First-principles data

r2SCAN+rVV10 run on LaRhSb2 (space group P4/nmm) finished: interband ε2 (0.5 eV) = 80, interband ε2 (0.75 eV) = 55, interband ε2 (1 eV) = 38, interband ε2 (1.25 eV) = 21, interband ε2 (1.5 eV) = 13, interband ε2 (2 eV) = 13
SevenNet-l3i5 (machine-learned potential) run on HfCu4Pt (space group F-43m, No. 216) finished: shear modulus (Hill average) = 40.52 GPa, Young's modulus (Hill average) = 111.9 GPa, elastic constant C11 = 203.6 GPa, elastic constant C12 = 132.3 GPa, elastic constant C44 = 44.13 GPa, Poisson's ratio (Hill average) = 0.381
HSE06 run on Li2NpO4 (space group Imma, No. 74) finished: theoretical least direct gap = 3.46 eV
PBEsol run on half-Heusler MgNiSb (space group F-43m, No. 216), point defect In_Mg, sublattice concentration 1/8 finished: density of states within about 0.4 eV of the Fermi level = 0.436 states/eV per atom
r²SCAN run on β-Si3N4 (space group P63/m), C on Si's site next to a vacancy of Si (remark: C_Si–v_Si(-4) may not be converged; some electrons of C_Si–v_Si(-6) may be the host's own; C_Si–v_Si(-6) may not be converged; C_Si–v_Si can rearrange into a lower defect) finished: transition level above valence band (-4/-6) = 4.69 eV
MACE-MPA-0 (machine-learned potential) run on TiO2 (space group Fd-3m) finished: volume = 24.9 Å³/atom; vs lab value: TiO2 (P42/mnm): volume = 10.39 Å³/atom (diffraction)
r²SCAN run on Ti3As (space group P4_2/n, No. 86) finished: shear modulus = 73.8 GPa, Young's modulus = 188 GPa, Poisson ratio = 0.27, density = 5.53 g/cm³, hydrostatic bulk modulus = 139 GPa, universal anisotropy index = 0.01
r2SCAN+rVV10 run on orthorhombic BaCl2 (space group Pnma, No. 62) finished: formation energy = -3.03 eV/atom; vs lab value: formation enthalpy = -855 kJ/mol (298 K)
r²SCAN run on Ni2ZnGa (space group P4/mmm, No. 123) finished: formation energy = -0.32 eV/atom
r2SCAN+rVV10 run on RbNaZn2Sb2 (space group P-3m1) finished: field gradient Vzz (Rb) = -2.75 ×10²¹ V/m², field gradient's asymmetry (Rb) = 0.00, quadrupole coupling size (Rb) = 8.88 MHz, highest NQR line (Rb) = 4.44 MHz, field gradient Vzz (Na) = 0.044 ×10²¹ V/m², field gradient's asymmetry (Na) = 0.00
r2SCAN+U run on BaYb2NiO5 (space group Immm, No. 71) finished: sizes of spin moments (with spin-orbit coupling, Yb) = 0.82 μB, sizes of spin moments (with spin-orbit coupling, Ni) = 1.58 μB
r²SCAN run on SiO2 (space group I-42d, No. 122) finished: bulk modulus = 26 GPa; vs lab value: SiO2 (α-quartz): bulk modulus = 37.8 GPa (298 K, adiabatic, isotropic average)
HSE06 run on NaAcPb2S4 (space group Cccm, No. 66) finished: theoretical band gap = 2.12 eV
r2SCAN with HSE06 band edges run on 2H delafossite CuInO2, point defect In_i (remark: further charges may be stable) finished: emission width at 300 K (electron capture at charge +2) = 0.30 eV
r2SCAN with the coupling to phonons run on Ti4CN2 (space group Cmmm) finished: Sommerfeld coefficient γ in r2SCAN = 6.61 mJ/(mol K²)
PBEsol run on PtIn2 (space group I4/mcm, No. 140) finished: resistivity from phonons at 300 K (in the basal plane) = 10.26 μΩ cm, resistivity from phonons at 300 K (along c) = 17.44 μΩ cm, electron-phonon coupling constant λ = 0.473, electrons' mean free path at 300 K = 10.10 nm
r²SCAN run on NpP2ClO8 (space group C2/m) finished: electron density of states mass = 14 m_e, effective density of conduction states at 300 K = 1.4e+21 per cm³, distance to the next conduction band of its spin = 0.04 eV, hole mass = 5.8 m_e, hole density of states mass = 6.8 m_e, effective density of valence states at 300 K = 4.4e+20 per cm³
HSE06 run on FeVTe3 (space group P21/m) finished: theoretical band gap = 0.00 eV
HSE06 run on Tl2B4O7 (space group P-1, No. 2) finished: theoretical band gap = 4.20 eV
r2SCAN+DMFT at 600 K with a fixed double counting run on α-Ta2C (space group P-3m1, No. 164), double counting: fixed, bands: r2scan, kelvin: 600 finished: magnetic ions' share of the states at the poorer edge of the gap by DMFT, taken as 0 if there is no gap or a wide band sets it = 0.00 %
r2SCAN+DMFT at 600 K with a fixed double counting run on Mn2GaC MAX phase (space group P6_3/mmc, No. 194) finished: magnetic ions' share of the states at the poorer edge of the gap by DMFT, taken as 0 if there is no gap or a wide band sets it = 0.00 %
r²SCAN run on Ba6Sn2N (space group P2_1/c, No. 14) finished: electrons per atom (filled shells, N 2p) = 4.7, band centre from the valence band top (filled shells, N 2p) = -2.17 eV
r²SCAN run on CaIr3Si7 (space group R-3c, No. 167) (remark: metallic, and in good metals electrons carry most of the heat) finished: bulk over shear modulus = 1.76, longitudinal sound speed = 6.21 km/s, transverse sound speed = 3.53 km/s, mean sound speed = 3.93 km/s, Debye temperature = 472 K, minimum lattice thermal conductivity = 1.2 W/(m K)
r2SCAN with HSE06 band edges run on LaHPo (space group P-6m2, No. 187), point defect Li_i, in the growth environment that most promotes this defect finished: formation energy with Fermi level in mid gap = -0.65 eV
HSE06+BSE run on Rb2PdH6 (space group Fm-3m), +1.6% uniaxial strain along [110], other dimensions held finished: energy of the lowest bright exciton = 3.830 eV, refractive index at 589 nm with excitons = 1.965
r2SCAN+rVV10 run on La6AsP3S2 (space group C2/m, No. 12) finished: band centre from the Fermi level (filled shells, As 4p) = -2.29 eV, electrons per atom (filled shells, P 3p) = 3.8, band centre from the Fermi level (filled shells, P 3p) = -2.47 eV, electrons per atom (filled shells, S 3p) = 4.6, band centre from the Fermi level (filled shells, S 3p) = -4.26 eV
r²SCAN run on La2NiPt (space group P2_1/m, No. 11) finished: width of hyperbolic range = 0.00 eV, mean interband ε2 from 800 to 2500 nm = 20
r²SCAN run on ordered Mg0.5Cd0.5PbP2 (space group I-4, No. 82) finished: lowest optical phonon at the zone centre (negative if imaginary) = 55.78 cm⁻¹, mean lattice thermal conductivity at 300 K = 12.12 W/(m K), lattice thermal conductivity across the c axis at 300 K = 12.04 W/(m K), lattice thermal conductivity along the c axis at 300 K = 12.28 W/(m K), mean lattice thermal conductivity at 300 K with a single isotope of each element = 12.34 W/(m K)
r2SCAN+SOC run on Ca4BiAsO (space group I4mm, No. 107) finished: undoped conductivity over relaxation time (600 K) = 0.00012 ×10¹⁸ per Ω m s, undoped conductivity over relaxation time (900 K) = 0.0066 ×10¹⁸ per Ω m s
r²SCAN run on Ag2AuBr6 (space group P-1, No. 2) finished: bulk modulus = 10 GPa
r2SCAN+rVV10 run on Ra2Te3 (space group P-1, No. 2) finished: formation energy = -1.55 eV/atom
r2SCAN+U run on Li2NiSn(PO4)2 (space group P21/m) finished: volume = 11.9 Å³/atom